PBEsol+DMFT run on cobalt gold copper nitride Co₂AuCuN (space group No. 123) finished: electronic specific heat coefficient = 112.40 mJ/(mol K²)
r2SCAN meta-GGA run on Ti-Co-Zn compound Ti₆CoZn (space group No. 139) finished: E_hull = 60 meV per atom, E_coh per atom = 4.40 eV atom⁻¹, density of states at the Fermi level = 0.81 per eV per atom, γ_band = 15.20 mJ/(mol K²), mass density = 5.40 g/cm^3
r2SCAN meta-GGA run on RbAuI₄O₁₂ (space group No. 5) finished: phonon contribution to the entropy (T = 50 K) = 68 J/(mol K), phonon contribution to the entropy (T = 100 K) = 171 J/(mol K), phonon contribution to the entropy (T = 200 K) = 340 J/(mol K), phonon contribution to the entropy (T = 298 K) = 468 J/(mol K), phonon contribution to the entropy (T = 600 K) = 740 J/(mol K), phonon contribution to the entropy (T = 1000 K) = 958 J/(mol K)
r2SCAN meta-GGA run on Zr-Mn-Ir compound Zr₂Mn₃Ir (space group No. 166) finished: E_hull = 0.0 meV per atom, E_coh per atom = 5.17 eV atom⁻¹, density of states at the Fermi level = 0.80 per eV per atom, γ_band = 11.28 mJ/(mol K²), mass density = 9.14 g/cm^3, formation energy with SOC = -0.471 eV atom⁻¹
PBEsol+DMFT run on cubic VSrO₃ finished: electronic specific heat coefficient = 7.705 mJ/(mol K²) [measured: Sommerfeld coefficient 8.2 mJ/(mol K²) (from about 0.5 to 20 K, by heat-pulse calorimetry, on a polycrystal)]
r2SCAN meta-GGA run on V-Rh-Ir compound VRh₂Ir (space group No. 40) finished: E_hull = 0.0 meV per atom, E_coh per atom = 6.15 eV atom⁻¹, density of states at the Fermi level = 0.49 per eV per atom, γ_band = 4.60 mJ/(mol K²), mass density = 13.77 g/cm^3, formation energy with SOC = -0.476 eV atom⁻¹
r2SCAN meta-GGA run on La4Sn2O (space group P21/m) finished: E_hull = 46 meV per atom, E_coh per atom = 5.06 eV atom⁻¹, density of states at the Fermi level = 0.38 per eV per atom, γ_band = 6.23 mJ/(mol K²), mass density = 6.28 g/cm^3, formation energy with SOC = -1.478 eV atom⁻¹
r2SCAN meta-GGA run on scandium tantalum boride ScTaB₃ (space group No. 63) finished: E_hull = 16 meV per atom, E_coh per atom = 7.00 eV atom⁻¹, density of states at the Fermi level = 0.27 per eV per atom, γ_band = 3.15 mJ/(mol K²), mass density = 8.24 g/cm^3, formation energy with SOC = -0.886 eV atom⁻¹
r2SCAN meta-GGA run on Sc5Sn3As (space group P63/mcm) finished: E_hull = 0.0 meV per atom, E_coh per atom = 4.57 eV atom⁻¹, density of states at the Fermi level = 0.33 per eV per atom, γ_band = 7.02 mJ/(mol K²), mass density = 5.43 g/cm^3, formation energy with SOC = -0.931 eV atom⁻¹
r2SCAN meta-GGA run on Pd-Au-Ga compound PdAu₂Ga₈ (space group No. 12) finished: E_hull = 93 meV per atom, E_coh per atom = 3.22 eV atom⁻¹, density of states at the Fermi level = 0.31 per eV per atom, γ_band = 8.1 mJ/(mol K²), mass density = 9.01 g/cm^3, formation energy with SOC = -0.165 eV atom⁻¹
r2SCAN meta-GGA run on Co-Ni-Ga compound Co₂NiGa₃ (space group No. 123) finished: E_hull = 26 meV per atom, E_coh per atom = 4.02 eV atom⁻¹, density of states at the Fermi level = 0.34 per eV per atom, γ_band = 4.86 mJ/(mol K²), mass density = 9.05 g/cm^3
PBEsol+DMFT run on PtNiSe4 (space group C2/m) finished: electronic specific heat coefficient = 6.630 mJ/(mol K²)
r2SCAN meta-GGA run on calcium thiocyanate (Ca(SCN)2) (space group No. 15) finished: isochoric molar heat capacity at 50 K = 33.6 J/(mol K), isochoric molar heat capacity at 100 K = 74.2 J/(mol K), isochoric molar heat capacity at 200 K = 110.6 J/(mol K), isochoric molar heat capacity at 298 K = 128.8 J/(mol K), isochoric molar heat capacity at 600 K = 151.2 J/(mol K), isochoric molar heat capacity at 1000 K = 162.4 J/(mol K)
harmonic phonons in HSE06 (as a correction to r²SCAN's) run on Cu2ZnGeTeS3 (space group Cm) finished: vibrational entropy at 298 K (HSE06) = 264.8 J/(mol K), HSE06 harmonic constant-volume heat capacity C_V at 298 K = 184.0 J/(mol K), HSE06 ratio of the top to the bottom of the first phonon gap (1 if gapless) = 1.21, highest Γ-point phonon frequency without LO-TO splitting (HSE06) = 370 cm-1, frequency of the most unstable phonon mode in HSE06 (negative, or 0 if all modes are stable) = 0 cm-1, wavenumber of the lowest-lying q = 0 optical phonon at the HSE06 level (negative for an unstable mode) = 72 cm-1
r2SCAN meta-GGA run on pyrochlore Ru₂Lu₂O₇ finished: V(300 K) = 11.66 Å³/atom, ρ(300 K) = 8.59 g/cm^3, static bulk modulus = 216 GPa, bulk modulus at 0 K = 211 GPa, bulk modulus at 300 K = 208 GPa, isobaric heat capacity at 300 K = 217 J/(mol K)
PET-MAD, harmonic, on a structure that the potential relaxed and DFT didn't run on Sc2SnO5 (space group C2/c) finished: upper-to-lower edge frequency ratio of the lowest phonon band gap (machine-learning potential, 1 if no gap) = 1, vibrational zero-point energy calculated with a machine learning force field = 68.6 meV per atom, vibrational contribution to the entropy at T = 298 K (ML potential) = 138.4 J/(mol K)
r2SCAN meta-GGA run on Sr-Pt-Zn-Ga compound Sr₂PtZn₃Ga₄ (space group No. 115) finished: E_hull = 52 meV per atom, E_coh per atom = 3.02 eV atom⁻¹, density of states at the Fermi level = 0.41 per eV per atom, γ_band = 9.7 mJ/(mol K²), mass density = 6.99 g/cm^3, formation energy with SOC = -0.507 eV atom⁻¹
r2SCAN meta-GGA run on TiV2Co9 (space group P4/mmm) finished: E_hull = 39 meV per atom, E_coh per atom = 4.79 eV atom⁻¹, density of states at the Fermi level = 0.77 per eV per atom, γ_band = 21.7 mJ/(mol K²), mass density = 8.49 g/cm^3
PBEsol+DMFT run on manganese disilicide (MnSi2) (space group No. 123) finished: electronic specific heat coefficient = 11.337 mJ/(mol K²)
r2SCAN meta-GGA run on LuAsO4 (space group I41/amd) finished: phonon contribution to the entropy (T = 50 K) = 7.2 J/(mol K), phonon contribution to the entropy (T = 100 K) = 30.0 J/(mol K), phonon contribution to the entropy (T = 200 K) = 78.6 J/(mol K), phonon contribution to the entropy (T = 298 K) = 118.2 J/(mol K), phonon contribution to the entropy (T = 600 K) = 205.2 J/(mol K), phonon contribution to the entropy (T = 1000 K) = 276.6 J/(mol K)
PBEsol+DMFT run on Zn₃Fe₃RuOs₂Ta₃ (space group No. 44) finished: electronic specific heat coefficient = 56.21 mJ/(mol K²)
PBEsol+DMFT run on TiSSe (space group No. 156) finished: electronic specific heat coefficient = 0.756 mJ/(mol K²)
harmonic phonons (r²SCAN+rVV10, with PBEsol+U's Born charges) run on copper chromium selenophosphate (CuCrP2Se6) (space group No. 15) finished: ω_upper/ω_lower of the lowest phonon gap (r2SCAN, 1 if none) = 1.24, zero-point energy (r2SCAN) = 34.3 meV per atom, vib. entropy (298 K, r2SCAN) = 367 J/(mol K), lattice specific heat at 298 K in the harmonic approximation (r2SCAN) = 228 J/(mol K)
r2SCAN meta-GGA run on molybdenum manganese silicide Mo₂Mn₃Si (space group No. 194) finished: E_hull = 54 meV per atom, E_coh per atom = 4.42 eV atom⁻¹, density of states at the Fermi level = 0.75 per eV per atom, γ_band = 10.62 mJ/(mol K²), mass density = 8.22 g/cm^3